DFT results

orthorhombic Nb2HfC3 (space group Immm, no. 71); DFT (PBEsol); average volume per atom: 11.4 Å³/atom
rock-salt CaS (space group Fm-3m); r2SCAN meta-GGA (remark: without LO-TO splitting); highest phonon wavenumber at q = 0 (without LO–TO splitting): 229 1/cm; vs measured: highest zone-centre phonon 232 cm⁻¹ (infrared spectroscopy)
film of tetragonal TiH2(101) on orthorhombic AlGaN2(010) [wurtzite (10-10)]; r²SCAN+rVV10; shortest interfacial contact distance: 2.11 Å; interfacial dipole shift: -0.00610 eV
Sc6As3TeS2 (space group C2/m); r2SCAN meta-GGA; lightness (L*): 61; a*: 0.00; CIE b*: -5; chroma C*: 5